## CdC$_{4}$N$_{2}$H$_{4}$Cl$_{2}$ in C2/m, monoclinic
r2SCAN+rVV10 results
remark: without LO-TO splitting
ω$_{max}$(Γ): 3195 cm-1

## Ir4P4Te3S in R3, -1.5% biaxial strain in the (0001) plane
DFT-PBEsol results
remark: without LO-TO splitting
ω$_{max}$(Γ): 420 cm-1

## PdGeTeO$_{6}$ in P$\bar{3}$1c, trigonal
DFT-r2SCAN results
remark: without LO-TO splitting
ω$_{max}$(Γ): 702 cm-1

## AgVF6 in C2/m, +2% uniaxial strain along [010]
DFT-PBEsol results
remark: without LO-TO splitting
ω$_{max}$(Γ): 620 cm-1

## NASICON-type MnTi$_{4}$(PO$_{4}$)$_{6}$
r2SCAN+U results
remark: without LO-TO splitting
ω$_{max}$(Γ): 1259 cm-1

## CaYC$_{4}$ in Cmmm, orthorhombic, +1% uniaxial strain along [001]
PET-MAD-S 1.6 (machine-learned potential) results
remark: without LO-TO splitting
ω$_{max}$(Γ): 1837 cm-1

## Nb$_{2}$Ir$_{5}$Al in Pmmm, orthorhombic
PET-OMat-S (machine-learned potential) results
remark: without LO-TO splitting
ω$_{max}$(Γ): 308 cm-1

## beta-gallium monosulfide, +1.2% shear strain between [1-100] and [0001]
HSE06+D3 results
remark: without LO-TO splitting
ω$_{max}$(Γ): 369 cm-1
measured: unstrained GaS (hexagonal layered, P63/mmc): highest zone-centre phonon = 360 cm⁻¹ (300 K, Raman spectroscopy)

## Sr₂CaPBi in P4/mmm, tetragonal
PET-OMAD-S (machine-learned potential) results
remark: without LO-TO splitting
ω$_{max}$(Γ): 344 cm-1

## HfTiMnIr in P4mm, tetragonal
MACE-MPA-0 (machine-learned potential) results
remark: without LO-TO splitting
ω$_{max}$(Γ): 278 cm-1

## LiSc$_{2}$NbO$_{6}$ in R3, rhombohedral, +3% biaxial strain in the (0001) plane
DFT-HSE06 results
remark: without LO-TO splitting
ω$_{max}$(Γ): 727 cm-1

## HfZr$_{4}$C$_{4}$N in I4/mmm, tetragonal
SevenNet-l3i5 (machine-learned potential) results
remark: without LO-TO splitting
ω$_{max}$(Γ): 572 cm-1

## BaLaAlS4 in P21/m
r2SCAN+rVV10 results
remark: has imaginary modes; without LO-TO splitting
ω$_{max}$(Γ): 487 cm-1

## calcium ferrite-type strontium indium oxide
DFT-r2SCAN results
remark: without LO-TO splitting
ω$_{max}$(Γ): 604 cm-1

## Rb$_{2}$AuCl in Cmcm, orthorhombic
CAM-B3LYP results
remark: without LO-TO splitting
ω$_{max}$(Γ): 145 cm-1

## Zr6ScGa2N3 in C2/m
DFT-r2SCAN results
remark: without LO-TO splitting
ω$_{max}$(Γ): 520 cm-1

## In$_{2}$Te$_{5}$ (diindium pentatelluride) in C2/m, monoclinic, +2.25% uniaxial strain along [010]
HSE06+D3(BJ) results
remark: without LO-TO splitting
ω$_{max}$(Γ): 209 cm-1

## CuZnHgBSe$_{4}$ in I$\bar{4}$, tetragonal, on the lattice of CuZnHgBS4
DFT-PBEsol results
remark: without LO-TO splitting
ω$_{max}$(Γ): 719 cm-1

## AuCo$_{2}$InSn$_{4}$ in P$\bar{3}$m1, trigonal
MACE-MPA-0 (machine-learned potential) results
remark: without LO-TO splitting
ω$_{max}$(Γ): 206 cm-1

## Ta$_{2}$Ti$_{3}$Mn in R$\bar{3}$m, rhombohedral
SevenNet-l3i5 (machine-learned potential) results
remark: without LO-TO splitting
ω$_{max}$(Γ): 311 cm-1

## Ta$_{3}$Zn$_{2}$N in P4$_{1}$32, cubic
SevenNet-0 (machine-learned potential) results
remark: without LO-TO splitting
ω$_{max}$(Γ): 528 cm-1

## Pb$_{2}$Ge$_{2}$SeTe$_{3}$ in R$\bar{3}$m, rhombohedral
DFT-PBEsol results
remark: without LO-TO splitting
ω$_{max}$(Γ): 155 cm-1

## TaPtSe3Te in Cm, -3.6% biaxial strain in the (100) plane, other dimensions held
rVV10 results
remark: without LO-TO splitting
ω$_{max}$(Γ): 250 cm-1

## Na$_{3}$Tl$_{3}$CaI$_{8}$ in R$\bar{3}$m, rhombohedral
r2SCAN+rVV10 results
remark: without LO-TO splitting
ω$_{max}$(Γ): 176 cm-1